With DFT-PBEsol, we obtain for ZnHg₃STe₃ in R3m a shear modulus (Hill average) of 15.26 GPa, a Young's modulus (Hill average) of 41.26 GPa, an elastic constant C11 of 70.28 GPa, an elastic constant C12 of 34.64 GPa, an elastic constant C13 of 31.91 GPa and an elastic constant C33 of 80.20 GPa. Calculations on Zn₃Hg₂MgTe₆ in P3m1 with SevenNet-l3i5 (machine-learned potential) yield a shear modulus (Hill average) of 13.98 GPa, a Young's modulus (Hill average) of 37.23 GPa, an elastic constant C11 of 54.31 GPa, an elastic constant C12 of 29.59 GPa, an elastic constant C13 of 23.00 GPa and an elastic constant C33 of 71.76 GPa. Calculations on LiO₂I in P4₂/ncm with PBEsol+D3 yield a shear modulus (Hill average) of 24.87 GPa, a Young's modulus (Hill average) of 64.83 GPa, an elastic constant C11 of 84.98 GPa, an elastic constant C12 of 65.70 GPa and an elastic constant C13 of 30.56 GPa. With SevenNet-0 (machine-learned potential), we obtain for HfSTe in F-43m a shear modulus (Hill average) of 12.25 GPa, a Young's modulus (Hill average) of 32.26 GPa, an elastic constant C11 of 42.75 GPa, an elastic constant C12 of 22.49 GPa, an elastic constant C44 of 13.92 GPa and a Poisson's ratio (Hill average) of 0.316. Calculations on Sc3Hf2ZrNi6 in C2/m with PET-OMat-S (machine-learned potential) yield a shear modulus (Hill average) of 38.21 GPa, a Young's modulus (Hill average) of 103.9 GPa, a highest zone-centre vibration of the computed cell of 230.5 cm⁻¹, a Poisson's ratio (Hill average) of 0.360, a longitudinal speed of sound in a polycrystal of 4.646 km/s and a transverse speed of sound in a polycrystal of 2.173 km/s. With optPBE-vdW, we obtain for Li3Nb2VCo3Al3 in Imm2 a shear modulus (Hill average) of 87.78 GPa, a Young's modulus (Hill average) of 217.5 GPa, a highest zone-centre vibration of the computed cell of 521.4 cm⁻¹, a Poisson's ratio (Hill average) of 0.239, a longitudinal speed of sound in a polycrystal of 6.800 km/s and a transverse speed of sound in a polycrystal of 3.982 km/s. With rev-vdW-DF2, we obtain for Ag₂SrSeTe in P3m1 a shear modulus (Hill average) of 9.93 GPa, a Young's modulus (Hill average) of 27.78 GPa, an elastic constant C11 of 70.10 GPa, an elastic constant C12 of 35.32 GPa and an elastic constant C13 of 33.55 GPa. With DFT-r2SCAN, we obtain for AlGaMn in P4₂/mmc (remark: doubtful) a shear modulus (Hill average) of 64.45 GPa, a Young's modulus (Hill average) of 157.8 GPa, an elastic constant C11 of 219.3 GPa, an elastic constant C12 of -10.36 GPa, an elastic constant C13 of 43.04 GPa and an elastic constant C33 of 292.7 GPa. With SevenNet-l3i5 (machine-learned potential), we obtain for Sn₃NO₄F₃ in R3 a shear modulus (Hill average) of 2.99 GPa, a Young's modulus (Hill average) of 8.16 GPa, an elastic constant C11 of 12.46 GPa, an elastic constant C12 of 10.53 GPa, an elastic constant C13 of 3.01 GPa and an elastic constant C33 of 34.92 GPa. With DFT-r2SCAN, we obtain for calcite lutetium borate in R-3c a shear modulus (Hill average) of 70.52 GPa, a Young's modulus (Hill average) of 184.6 GPa, an elastic constant C11 of 300.8 GPa, an elastic constant C12 of 126.8 GPa, an elastic constant C13 of 113.4 GPa and an elastic constant C33 of 185.1 GPa. With Stillinger-Weber (force field), we obtain for Hg₄Se₃Te in R3m a shear modulus (Hill average) of 16.81 GPa, a Young's modulus (Hill average) of 45.18 GPa, an elastic constant C11 of 71.36 GPa, an elastic constant C12 of 36.76 GPa, an elastic constant C13 of 34.94 GPa and an elastic constant C33 of 77.05 GPa. With SevenNet-0 (machine-learned potential), we obtain for RuNiBaGe₂ in I-4m2 (remark: doubtful: it relaxed to a cell whose proportions differ from the given one's by over 8%) a shear modulus (Hill average) of 21.96 GPa, a Young's modulus (Hill average) of 58.55 GPa, an elastic constant C11 of 104.8 GPa, an elastic constant C12 of 44.93 GPa, an elastic constant C13 of 47.43 GPa and an elastic constant C33 of 59.41 GPa. Calculations on Rb5RhSeO2 in P4/mmm with SevenNet-l3i5+D3(BJ) (machine-learned potential) yield a shear modulus (Hill average) of 9.12 GPa, a Young's modulus (Hill average) of 24.22 GPa, an elastic constant C11 of 41.36 GPa, an elastic constant C12 of 7.65 GPa, an elastic constant C13 of 13.39 GPa and an elastic constant C33 of 66.33 GPa. Calculations on Ti₂BaN₃ in Immm with MACE-MPA-0 (machine-learned potential) yield a shear modulus (Hill average) of 64.95 GPa, a Young's modulus (Hill average) of 169.8 GPa, a Poisson's ratio (Hill average) of 0.307, a longitudinal speed of sound in a polycrystal of 6.496 km/s, a transverse speed of sound in a polycrystal of 3.427 km/s and an elastic Debye temperature of 475.9 K. With DFT-PBEsol, we obtain for TiCs₂ClBr₅ in I4mm a shear modulus (Hill average) of 6.12 GPa, a Young's modulus (Hill average) of 15.55 GPa, an elastic constant C11 of 20.18 GPa, an elastic constant C12 of 5.01 GPa and an elastic constant C13 of 8.43 GPa. With PET-OMAD-S (machine-learned potential), we obtain for Sc₂SbSe in P4/mmm a shear modulus (Hill average) of 43.95 GPa, a Young's modulus (Hill average) of 111.1 GPa, an elastic constant C11 of 129.0 GPa, an elastic constant C12 of 82.53 GPa, an elastic constant C13 of 22.00 GPa and an elastic constant C33 of 195.6 GPa. Calculations on V2AlC in R3m with PET-OMat-S (machine-learned potential) yield a shear modulus (Hill average) of 124.1 GPa, a Young's modulus (Hill average) of 298.9 GPa, an energy relative to the P63/mmc structure of 14.44 meV/atom, a Poisson's ratio (Hill average) of 0.204, a longitudinal speed of sound in a polycrystal of 8.286 km/s and a transverse speed of sound in a polycrystal of 5.053 km/s. Experimentally, V2AlC (211 MAX phase, P63/mmc) has a Poisson's ratio of 0.2. Experimentally, V2AlC (P63/mmc) has a shear modulus of 116 GPa (polycrystal, ultrasonic speeds of sound), a Young's modulus of 277 GPa (polycrystal, ultrasonic speeds of sound), a longitudinal speed of sound of 7.989 km/s (polycrystal, ultrasonic speeds of sound) and a transverse speed of sound of 4.913 km/s (polycrystal, ultrasonic speeds of sound). Calculations on Pb₂CdSSe₂ in Cmc2₁ with PET-MAD-S 1.6 (machine-learned potential) yield a shear modulus (Hill average) of 13.53 GPa, a Young's modulus (Hill average) of 33.80 GPa, a highest zone-centre vibration of the computed cell of 252.6 cm⁻¹, a Poisson's ratio (Hill average) of 0.249, a longitudinal speed of sound in a polycrystal of 2.400 km/s and a transverse speed of sound in a polycrystal of 1.388 km/s. Calculations on SnSi₆C in Cm with PET-OMAD-S (machine-learned potential) yield a shear modulus (Hill average) of 49.15 GPa, a Young's modulus (Hill average) of 125.7 GPa, a Poisson's ratio (Hill average) of 0.279, a longitudinal speed of sound in a polycrystal of 6.871 km/s, a transverse speed of sound in a polycrystal of 3.806 km/s and an elastic Debye temperature of 478.9 K. With DFT-PBEsol, we obtain for BiGaRbH in P3m1 a shear modulus (Hill average) of 13.59 GPa, a Young's modulus (Hill average) of 34.07 GPa, an elastic constant C11 of 59.76 GPa, an elastic constant C12 of 20.64 GPa and an elastic constant C13 of 11.12 GPa. Calculations on Ag2ZnGeS2Te2 in Fmm2 with PET-OMAD-S (machine-learned potential) yield a shear modulus (Hill average) of 13.65 GPa, a Young's modulus (Hill average) of 37.80 GPa, a Poisson's ratio (Hill average) of 0.385, a longitudinal speed of sound in a polycrystal of 3.616 km/s, a transverse speed of sound in a polycrystal of 1.564 km/s and an elastic Debye temperature of 179.8 K. With SevenNet-l3i5 (machine-learned potential), we obtain for AlCo₂Ta₂Sb in I-42d a shear modulus (Hill average) of 46.13 GPa, a Young's modulus (Hill average) of 125.6 GPa, an elastic constant C11 of 234.7 GPa, an elastic constant C12 of 108.4 GPa, an elastic constant C13 of 110.4 GPa and an elastic constant C33 of 234.2 GPa. With PET-OMat-S (machine-learned potential), we obtain for Co₃FeV₂ in C2 a shear modulus (Hill average) of 61.71 GPa, a Young's modulus (Hill average) of 165.7 GPa, a Poisson's ratio (Hill average) of 0.343, a longitudinal speed of sound in a polycrystal of 5.658 km/s, a transverse speed of sound in a polycrystal of 2.769 km/s and an elastic Debye temperature of 410.2 K. Calculations on Sc₂YGe₄ in Immm with PET-OMat-S (machine-learned potential) yield a shear modulus (Hill average) of 34.33 GPa, a Young's modulus (Hill average) of 89.33 GPa, a Poisson's ratio (Hill average) of 0.301, a longitudinal speed of sound in a polycrystal of 4.691 km/s, a transverse speed of sound in a polycrystal of 2.503 km/s and an elastic Debye temperature of 305.1 K. With SevenNet-0 (machine-learned potential), we obtain for Al₁₀NiCuTi₂ in Pm a shear modulus (Hill average) of 18.23 GPa, a Young's modulus (Hill average) of 50.45 GPa, a highest zone-centre vibration of the computed cell of 306.4 cm⁻¹, an energy of mixing from TiCuAl5 and TiNiAl5 in the R3m structure of -1.302 meV/atom, a Poisson's ratio (Hill average) of 0.384 and a longitudinal speed of sound in a polycrystal of 5.117 km/s. With PET-MAD-S 1.6 (machine-learned potential), we obtain for SnVZr in I4/mmm a shear modulus (Hill average) of 45.92 GPa, a Young's modulus (Hill average) of 121.9 GPa, an elastic constant C11 of 130.8 GPa, an elastic constant C12 of 110.0 GPa, an elastic constant C13 of 94.39 GPa and an elastic constant C33 of 212.3 GPa. Calculations on LaLuO₂ in R-3m with SevenNet-l3i5 (machine-learned potential) yield a shear modulus (Hill average) of 46.89 GPa, a Young's modulus (Hill average) of 123.3 GPa, an elastic constant C11 of 233.6 GPa, an elastic constant C12 of 110.7 GPa, an elastic constant C13 of 47.28 GPa and an elastic constant C33 of 159.5 GPa. With PET-MAD-S 1.6 (machine-learned potential), we obtain for LaGaAsBi in C2221 a shear modulus (Hill average) of 31.76 GPa, a Young's modulus (Hill average) of 81.02 GPa, a Poisson's ratio (Hill average) of 0.276, a longitudinal speed of sound in a polycrystal of 3.657 km/s, a transverse speed of sound in a polycrystal of 2.035 km/s and an elastic Debye temperature of 225.9 K. With PET-OMat-S (machine-learned potential), we obtain for Au₃Ni₄ in I4/mmm a shear modulus (Hill average) of 33.10 GPa, a Young's modulus (Hill average) of 92.98 GPa, an elastic constant C11 of 200.4 GPa, an elastic constant C12 of 143.3 GPa, an elastic constant C13 of 156.8 GPa and an elastic constant C33 of 162.3 GPa. Calculations on Zr₅GeTa₂C₂ in I4/mmm with PET-MAD-S 1.6 (machine-learned potential) yield a shear modulus (Hill average) of 64.89 GPa, a Young's modulus (Hill average) of 168.9 GPa, a highest zone-centre vibration of the computed cell of 673.8 cm⁻¹, a Poisson's ratio (Hill average) of 0.301, a longitudinal speed of sound in a polycrystal of 5.160 km/s and a transverse speed of sound in a polycrystal of 2.752 km/s. Calculations on Mo2RhPt in Pmmm with PET-OMAD-S (machine-learned potential) yield a shear modulus (Hill average) of 152.3 GPa, a Young's modulus (Hill average) of 385.4 GPa, a Poisson's ratio (Hill average) of 0.265, a longitudinal speed of sound in a polycrystal of 5.840 km/s, a transverse speed of sound in a polycrystal of 3.301 km/s and an elastic Debye temperature of 447.7 K. Calculations on Au₆Ag₂GeSb in C2 with PET-OMAD-S (machine-learned potential) yield a shear modulus (Hill average) of 13.62 GPa, a Young's modulus (Hill average) of 39.40 GPa, a Poisson's ratio (Hill average) of 0.447, a longitudinal speed of sound in a polycrystal of 3.080 km/s, a transverse speed of sound in a polycrystal of 0.956 km/s and an elastic Debye temperature of 124.3 K.